DFT results

r²SCAN with HSE06 band edges run on CuMg gate electrode on a-ZrO₂ (remark: a learned potential made the glass; doubtful) finished: φ_Bp = 4.33 eV
TM run on tetragonal LaPtGeN in P4/nmm, no. 129 finished: D(E) averaged from about 0.2 eV below to about 0.2 eV above E_F = 0.352 states/eV per atom
r²SCAN+U run on monoclinic AgCoF₃ in C2/m, no. 12 finished: enthalpy of formation = -1.86 eV atom⁻¹
HSE run on tetragonal lanthanum vanadate in I4₁/a, no. 88, initial space group C2/c finished: calculated electronic band gap = 4.62 eV; vs experiment: LaVO4 (monoclinic monazite, P21/c): band gap = 3.4 eV (powder, 300 K, diffuse reflectance)
r²SCAN run on AgAu2Sn6 in C2/m finished: real part of the relative permittivity at 633 nm = -18, ε_2 at 633 nm = 36
DD-r²SCANH run on cubic CaCu₃Sn₄O₁₂ in Im3̄, no. 204, neutral tin vacancy, 40-atom simulation cell finished: calculated energy separation between the highest filled and lowest empty states = 0.000 eV, total spin magnetic moment of the cell = 2 μ_B, maximum local spin moment = 0.383 μ_B
MACE-MPA-0 (machine-learned potential) run on rhombohedral PbBi₂HfO₆ in R3, no. 146 finished: second-order elastic constant C11 = 106.9 GPa, second-order elastic constant C12 = 105.0 GPa, second-order elastic constant C13 = 41.98 GPa, second-order elastic constant C33 = 69.45 GPa, second-order elastic constant C44 = 17.42 GPa
r²SCAN run on cubic ZrMnPt₆ in Fm3̄m, no. 225 finished: average C_abs/V of a small sphere in water (λ = 400–700 nm) = 8.4 μm² per μm³
r²SCAN run on Y4Se3S in Cmmm finished: C11 = 137 GPa, C12 = 26.1 GPa, C13 = 91.3 GPa, C22 = 196 GPa, C23 = 28.9 GPa, C33 = 136 GPa
r²SCAN+rVV10 run on K3Bi3NpS8 in R-3m finished: V_zz(K) = -1.51 ×10²¹ V/m², η_Q(K) = 0.23, abs(C_Q) for K = 2.19 MHz, position of the highest-frequency peak in the potassium NQR spectrum = 1.11 MHz, V_zz(Bi) = -5.70 ×10²¹ V/m², η_Q(Bi) = 0.98
r²SCAN+rVV10 run on amorphous Si78La16B6 oxynitride with 44% N (remark: a learned potential made the glass) finished: average BEC of B = 2.08 e, average BEC of La = 3.91 e, average BEC of N = -2.30 e, average BEC of O = -1.96 e, average BEC of Si = 3.24 e
HISS run on orthorhombic TaMoRu₂Au₂ in Amm2, no. 38 finished: calculated electronic band gap = 0.00 eV
r²SCAN run on tetragonal Cs₂CaF₄ in I4/mmm, no. 139 finished: Fröhlich α (electrons) = 4.77, electron polaron binding energy E_p = 165 meV, polaron mass for electrons = 1.7 mₑ, ⟨ħω_LO⟩ = 32 meV
r²SCAN run on B17H17S2 in P-1 finished: non-SOC r2SCAN band gap = 3.26 eV
r²SCAN+rVV10 with HSE06 band edges run on Fm3̄m VN (100)/F4̄3m GaN (100) Schottky contact (remark: this method failed a lab check: a barrier's change between two metals on one substrate) finished: φ_Bn = 1.09 eV, φ_Bp = 1.91 eV
r²SCAN+rVV10 run on monoclinic K₈At₃Br₄ in C2/m, no. 12 finished: shortest K–Br distance = 3.31 angstrom, shortest K–At distance = 3.43 angstrom
r²SCAN+U+rVV10 run on monoclinic MnCl₂·2H₂O in C2/m, no. 12 finished: Weiss temperature = -14 K; vs experiment: Curie-Weiss temperature = -7.5 K (monoclinic)
r²SCAN with HSE06 band edges run on monoclinic Ca₃AlN₃ in P2₁/c, no. 14, interstitial nitrogen (remark: further charges may be stable) finished: zero-phonon line (ZPL) for electron capture at q = 0 = 2.28 eV, lattice reorganization energy λ (e⁻ capture, initial q = 0) = 0.79 eV, average phonon energy ⟨ħω⟩ for electron trapping at a defect of charge 0 = 85 meV, Huang–Rhys factor S (lower bound, electron capture, q = 0) = 9.4, classical electron capture barrier ΔE_b (initial charge 0) = 0.69 eV, peak photon energy emitted if electron capture by the 0 charge state is radiative = 1.48 eV
GGA-PBEsol run on Cd3BeSe4 in R3m finished: calculated electronic band gap = 0.78 eV
r²SCAN run on trigonal SrPd(PO₄)₂ in P3̄, no. 147 finished: effective mass of conduction electrons within the a–b plane = 14 mₑ, c-axis electron effective mass = 44 mₑ
r²SCAN+rVV10 run on monoclinic Na₂AcPaSe₄ in P2/m, no. 10 finished: magnetic moment per atom = 0.00 μB/atom
GGA-PBEsol run on tetragonal Cd₈Al in I4/mmm, no. 139 finished: mean atomic volume = 20.6 Å^3/atom
r²SCAN run on monoclinic Y₄Nb₂Al₃C₃ in C2/c, no. 15 finished: Bader volume averaged over Y sites = 15.7 Å³, Bader volume averaged over Nb sites = 15.8 Å³, Bader volume averaged over Al sites = 27.3 Å³, Bader volume averaged over C sites = 16.1 Å³
r²SCAN run on orthorhombic NiZn₆ in Cmcm, no. 63 finished: unit-cell parameter a = 7.209 angstrom, cell parameter along the b axis = 6.399 angstrom, lattice parameter c = 8.410 angstrom